Task: estimate the r²SCAN+rVV10 result for a film of Lu(10-10) on WC(10-10).
Answer: work of separation 4.28 J m-2, minimum interfacial distance 2.36 Å and contact potential across the interface -1.82 eV

Q: What does r²SCAN shifted to the HSE06 gap give for NaCaVO4 (Cmcm)?
A: The direct absorption onset at α = 1 μm⁻¹ is 5.38 eV, the theoretical absorption threshold measured from the band-gap energy is 0.01 eV, the direct absorption onset at α = 10 μm⁻¹ is 5.57 eV, the direct optical absorption coefficient α at λ = 589 nm is 0.00 per μm and the theoretical maximum power conversion efficiency of a 0.5 μm thick solar cell from direct absorption is 0.0 %.

Task: estimate the r²SCAN result for SrAl12O19 (strontium hexaaluminate) (P63mc) (at 600 K).
Answer: κL ∥ a (within one 100 nm grain) 4.2 W m⁻¹ K⁻¹, b-axis κph within one 100 nm crystallite 4.2 W m⁻¹ K⁻¹ and lattice contribution to the thermal conductivity along c within one grain of size 100 nm 2.7 W m⁻¹ K⁻¹

Q: What does GGA-PBEsol give for stannite-type CZTS?
A: The lowest zone-center optical phonon frequency (negative if imaginary) is 73.30 1/cm, the orientation-averaged phonon thermal conductivity at 300 K is 13.24 W m⁻¹ K⁻¹, the phonon thermal conductivity perpendicular to the c-axis at 300 K is 13.73 W m⁻¹ K⁻¹, the c-axis phonon thermal conductivity κph at T = 300 K is 12.27 W m⁻¹ K⁻¹ and the isotopically pure lattice thermal conductivity κ_pure at 300 K, averaged over x, y and z is 13.54 W m⁻¹ K⁻¹.
In experiments on it, the thermal conductivity is 3 W/(m K) (300 K, measured total conductivity of a poor electrical conductor).

Task: estimate the HSE06 result for ZnHg4Se5 (I-4).
Answer: volume 28.0 Å³ per atom

Task: estimate the HSE06 with spin–orbit coupling result for p-type carriers in ZnSnP2 (zinc tin phosphide) (P-4m2).
Answer: 300 K Seebeck coefficient when doped to 1e+18 carriers per cubic centimeter 481 μV/K, 300 K Seebeck coefficient when doped to 1e+19 carriers per cubic centimeter 291 μV/K, 300 K Seebeck coefficient when doped to 1e+20 carriers per cubic centimeter 136 μV/K and 300 K Seebeck coefficient when doped to 1e+21 carriers per cubic centimeter 42 μV/K

Q: What does r²SCAN give for LiLaNCl (R3m)?
A: The volume is 20.0 Å³ per atom.

Task: estimate the r²SCAN result for ScMgNiIr (F-43m).
Answer: real part of the dielectric constant at a wavelength of 633 nm -8.3 and absorptive part ε2 of the complex permittivity for 633 nm light 11

Q: What does HSE06 give for Mn3HgS2Te2 (P3m1) (remark: not the ground state)?
A: The net magnetization is 1.88 μ_B/atom.

Q: What does r²SCAN give for HoAgSe2 (I41md)?
A: The nonlinear optical Miller delta δM is 0.015 pm/V.

Task: estimate the HSE06 result for IrWTe4 (Cm).
Answer: theoretical smallest direct gap 0.72 eV

Task: estimate the r²SCAN result for Cs4(HSeO4)(HSO4)3 (P1).
Answer: mean Bader atomic volume of cesium 36.2 Å3, mean Bader atomic volume of hydrogen 1.4 Å3, mean Bader atomic volume of selenium 8.9 Å3, mean Bader atomic volume of sulfur 3.8 Å3 and mean Bader atomic volume of oxygen 18.3 Å3

Task: estimate the r²SCAN with HSE06's shift result for amorphous Si7Ge5Te61Se27 (remark: a learned potential made the glass).
Answer: n at 1550 nm 3.948

Q: What does LDA give for HfTiCl6 (P-31m) (remark: doubtful: the k-mesh, or the interpolation on it, may be too coarse)?
A: The spin polarisation in the vicinity of the Fermi level is 49.17 % and the largest local spin magnetic moment μ_spin is 0.507 Bohr magnetons.

Task: estimate the HSE06 result for niobium substituting for hafnium in polar orthorhombic hafnium oxide (Pca21).
Answer: emission FWHM at 300 K for hole capture in charge state 0 0.66 eV

Task: estimate the r²SCAN with HSE06 band edges result for interstitial S in CdBeS2 (Pna21) (in the growth that favours it most).
Answer: formation energy at the VBM for charge state +2 0.91 eV, formation energy at the VBM for charge state +1 1.37 eV, formation energy at the VBM for charge state 0 2.11 eV, formation energy at the VBM for charge state -1 5.82 eV and formation energy at the VBM for charge state -2 8.56 eV

Q: What does r²SCAN give for Sr2PtGa3 (P-6m2)?
A: The modulus of elasticity in shear is 27.0 GPa, the elastic modulus (E) is 69.7 GPa, the Poisson's ratio ν is 0.29, the volumetric mass density is 6.40 g cm⁻³, the hydrostatic bulk modulus is 52.0 GPa and the A^U is 0.33.

Q: What does r²SCAN+rVV10 give for SbSeI (antimony selenoiodide) (Pnma)?
A: The mean Bader atomic volume of antimony is 24.4 Å3, the mean Bader atomic volume of selenium is 29.5 Å3 and the mean Bader atomic volume of iodine is 42.2 Å3.

Q: What does r²SCAN give for Ta3W6NbCo2 (Immm) (remark: without LO-TO splitting)?
A: The highest phonon wavenumber at q = 0 (without LO–TO splitting) is 251 1/cm.

Task: estimate the SevenNet-l3i5 (machine-learned potential) result for Mn5Ni (P-62m) (remark: without LO-TO splitting).
Answer: highest phonon wavenumber at q = 0 (without LO–TO splitting) 304 1/cm

Q: What does r²SCAN+rVV10 give for GaSiSbSe (R3m)?
A: The net magnetization is 0.00 μ_B/atom.

Q: What does r²SCAN+rVV10 give for Pnma CuSbS2(001) on I4/mmm Sr3Ti2O7(001)?
A: The work of separation is 0.586 J m-2, the minimum interfacial distance is 1.94 Å and the dipole-induced potential shift at the interface is 1.53 eV.

Task: estimate the r²SCAN result for Sc6Ge2BiSe3 (C2/m).
Answer: bulk modulus B 76 GPa

Task: estimate the HSE06 result for LaNb2Ru3 (P4/mmm) (+2.4% biaxial strain in the (100) plane).
Answer: lowest zone-center optical phonon frequency (negative if imaginary) 58.69 1/cm